Simulation summary

r²SCAN predicts that Li2PuSe3 (lithium plutonium selenide) (space group C2/m) has a me* of 14.00 m0.
r²SCAN predicts that intermetallic VPd3 (space group I4/mmm) has a Bader partial charge averaged over V sites of 1.26 e and a Bader partial charge averaged over Pd sites of -0.42 e.
G0W0@r2SCAN, plus r2SCAN's shift by spin-orbit coupling predicts that In2BP3O12 (space group P63/m) (on the r2SCAN structure) has a calculated electronic band gap of 7.5 eV.
PET-OMAD-S (machine-learned potential) gives Mg3Ca (space group Pm-3m) a polycrystalline longitudinal elastic wave velocity vl of 5.384 km s⁻¹, a polycrystalline transverse sound velocity of 3.062 km s⁻¹ and a Debye temperature derived from elastic moduli of 340.3 K.
r2SCAN shifted to the HSE06 gap gives InGeO3 (space group C2/c) a threshold energy for direct absorption of 1 per micrometer of 2.99 eV, a calculated absorption onset relative to the band gap of 0.12 eV, a threshold energy for direct absorption of 10 per micrometer of 3.29 eV, a 589 nm absorption coefficient due to k-conserving transitions of 0.00 per μm and a limiting efficiency of a 0.5-micrometre-thick solar cell based on the direct absorption spectrum of 4.7 %.
r2SCAN+rVV10 predicts that Ba6Sn2NS (space group Fm-3m) has a main component Vzz of the EFG tensor at Ba of -24.3 ×10²¹ V/m², a Ba-site field-gradient asymmetry parameter of 0.00, an absolute value of eQV_zz/h at the barium nucleus of 139 MHz, a highest pure quadrupole resonance frequency of barium of 69.3 MHz, a main component Vzz of the EFG tensor at Sn of 0.00 ×10²¹ V/m² and a main component Vzz of the EFG tensor at N of 0.00 ×10²¹ V/m².
r²SCAN predicts that ordered Na0.5Li0.5Al2SiO6H (space group C2) has an enthalpy of formation of -2.8 eV/atom.
r²SCAN gives intermetallic Ta2Nb3Mo2 (space group C2/m) an interband contribution to ε2 at 0.5 eV of 111, an interband contribution to ε2 at 0.75 eV of 62, an interband contribution to ε2 at 1 eV of 38, an interband contribution to ε2 at 1.25 eV of 26, an interband contribution to ε2 at 1.5 eV of 23 and an interband contribution to ε2 at 2 eV of 23.
r2SCAN+U predicts that MnSnGeO6 (space group P42nm) (at 600 K) has an a-axis lattice thermal conductivity of a single 100 nm grain of 6.9 W/m-K, a lattice thermal conductivity κL of an individual 100 nm crystallite along the b axis of 6.9 W/m-K and an intragrain lattice thermal conductivity along c for a grain size of 100 nm of 7.3 W/m-K.
r²SCAN predicts that NiCu2 (space group I4/mmm) has a lowest zone-center optical phonon frequency (negative if imaginary) of 163.9 1/cm.
r2SCAN+U predicts that TmCrTeO6 (space group P-31c) has a mean Cr spin magnetic moment including the spin polarization it induces of 3 μB.
r²SCAN predicts that intermetallic ZrCo2 (space group Fd-3m) (remark: doubtful: the cells may be in different spin or electronic states, so their differences needn't come from the stated change) has a V/N of 13 Å3/atom. When ZrCo2 (Fd-3m) is measured, the volume is 13.89 Å³/atom (diffraction).